Calculated properties

formula	symmetry	system	method	remark	result	measured
1T-titanium(IV) selenide	P-3m1	-	DFT (LDA)	-	optical reflectivity at a wavelength of 589 nm 29.19 %; real part of the complex refractive index at 589 nm 2.228; imaginary refractive index (589 nm) 1.472; real part of the complex refractive index at 193 nm 1.056; imaginary refractive index (193 nm) 1.444	refractive index 5.92
triclinic PdC₈O₂N₂H₁₀I₂	P-1	-	r2SCAN+rVV10	-	cell volume per atom 13 Å^3/atom	volume 13.64 Å³/atom (293 K, diffraction)
ε-cobalt monosilicide	-	(1 0 0) face, terminated by CoSi over CoSi	DFT (r2SCAN)	-	surface energy γ 2.1 J/m2	-
NbZrCGe	P-6m2	-	hybrid DFT (HSE06)	-	minimum optical phonon frequency ω_min at the Γ point (imaginary modes negative) 96.69 cm⁻¹	-
orthorhombic Sr₂AmO₄	Pbam	-	DFT (r2SCAN)	-	valence-band separation Ev1 − Ev2 within the VBM spin channel 0.00 eV	-
tetragonal CaIrPtGe₂	I-4m2	-	DFT (r2SCAN)	-	Ca-3d N(EF) per eV per Ca atom 0.26; Ir-5d N(EF) per eV per Ir atom 0.50; Pt-5d N(EF) per eV per Pt atom 0.27; Ge-4s N(EF) per eV per Ge atom 0.024; Ge-4p N(EF) per eV per Ge atom 0.23	-
tetragonal Ca₂Cu₂Si	I4/mmm	-	DFT (r2SCAN)	-	cell volume per atom 21 Å^3/atom	-
monoclinic Tl₂CuAsO₄	P2₁	-	DFT (r2SCAN)	-	electron effective mass for density of states calculations 1.4 m_e; Nc at room temperature 4.1e+19 cm^-3; E_CB2 − E_CB1 0.04 eV; hole effective mass mp* 3.7 m_e; density of states effective mass of holes 5.8 m_e; 300 K effective density of valence-band states NV 3.5e+20 cm^-3	-
Ba2MgIn2Sb4	C2/m	-	r2SCAN+rVV10	-	Ba-5d N(EF) per eV per Ba atom 0.17; In-5s N(EF) per eV per In atom 0.13; In-5p N(EF) per eV per In atom 0.18; Sb-5s N(EF) per eV per Sb atom 0.023; Sb-5p N(EF) per eV per Sb atom 0.18	-
RbMgScCl6	P312	-	DFT (PBEsol)	-	GH 7.76 GPa; aggregate Young's modulus Y (VRH) 20.30 GPa; c11 37.66 GPa; c12 16.25 GPa; c13 11.60 GPa	-
tetragonal Ca₂Sc₂Ge₂O	I4/mmm	-	DFT (r2SCAN)	-	imaginary part of the dielectric constant due to interband transitions at 0.5 eV 9.5; imaginary part of the dielectric constant due to interband transitions at 0.75 eV 14; imaginary part of the dielectric constant due to interband transitions at 1 eV 11; imaginary part of the dielectric constant due to interband transitions at 1.25 eV 11; imaginary part of the dielectric constant due to interband transitions at 1.5 eV 11; imaginary part of the dielectric constant due to interband transitions at 2 eV 11	-
SrAuSb	P-6m2	-	r2SCAN+rVV10	-	ε′(633 nm) 19; imaginary dielectric function ε2(633 nm) 15	-
tetragonal Ti₃Mo₂Cu	P4/mmm	-	PET-OMat-S (machine-learned potential)	-	minimum optical phonon frequency ω_min at the Γ point (imaginary modes negative) 49.68 cm⁻¹	-
tetragonal Ba₂Sr₄As₃F₂	I4/mmm	-	r2SCAN+rVV10	-	unscreened Drude plasma frequency ħω_p 1.92 eV; lowest bare plasma energy over all polarisations 0.32 eV; lowest bulk plasmon energy 9.23 eV; percentage of solar radiation absorbed by an opaque slab 75 %; visible light transmittance of a 10 nm film 65 %; width of the energy range where the principal components of Re ε differ in sign 0.41 eV	-
rhombohedral MgMnN₂	R-3m	for T = 600 K	DFT (r2SCAN)	-	κph ∥ a 16 W/(m K); b-axis lattice thermal conductivity 16 W/(m K); lattice thermal conductivity along the c axis 10 W/(m K)	-
monoclinic ZrV₂S₂Se₄	C2	-	rVV10	-	total magnetic moment per atom 0.2 μ_B/atom	-
tetragonal BaCaZn	P4/nmm	(1 0 0) face, t_film = 9.6 Å	DFT (LDA)	doubtful	density of states N(E) averaged over approximately EF ± 0.2 eV 0.997 states/eV per atom	-
orthorhombic Sc₂SeS₂	Immm	substitutional N on the S site (NS), Δμ at the growth limit of lowest defect ΔHf	r2SCAN with HSE06 band edges	-	formation energy (charge +2, Fermi level at VBM) 1.94 eV; formation energy (charge 0, Fermi level at VBM) 2.09 eV; formation energy (charge -1, Fermi level at VBM) 2.24 eV	-
monoclinic CaAlTaO₅	C2/c	-	DFT (r2SCAN)	-	elastic stiffness constant C11 159 GPa; elastic stiffness constant C12 80.6 GPa; elastic stiffness constant C13 64.8 GPa; elastic stiffness constant C22 297 GPa; elastic stiffness constant C23 84.5 GPa; elastic stiffness constant C33 243 GPa	-
trigonal Rb₃NaCd₂F₉	P-3m1	-	DFT (r2SCAN)	-	on-site magnetic moment m_Cd 0.12 μB	-
triclinic K₃AlP₂	P-1	missing Al atom (VAl), Wyckoff site 2i, x = 0.35, y = 0.22, z = 0.57	hybrid DFT (HSE06)	further charges may be stable	E(+/−) - E_VBM 0.81 eV; E_CBM - E(+/−) 0.60 eV	-
monoclinic Y₆Pt₂C	P2₁/c	-	DFT (r2SCAN)	-	average Y Bader charge 1.39 e; average Pt Bader charge -2.97 e; average C Bader charge -2.36 e	-
Sr3PtHfSnO9	P21/c	-	DFT (r2SCAN)	-	total magnetic moment per atom 0.0 μ_B/atom	-
rhombohedral BaRhCu₂	R-3m	-	DFT (r2SCAN)	-	elastic stiffness constant C11 166 GPa; elastic stiffness constant C12 74.8 GPa; elastic stiffness constant C13 19.5 GPa; elastic stiffness constant C33 109 GPa; elastic stiffness constant C44 7.9 GPa; elastic stiffness constant C14 7.7 GPa	-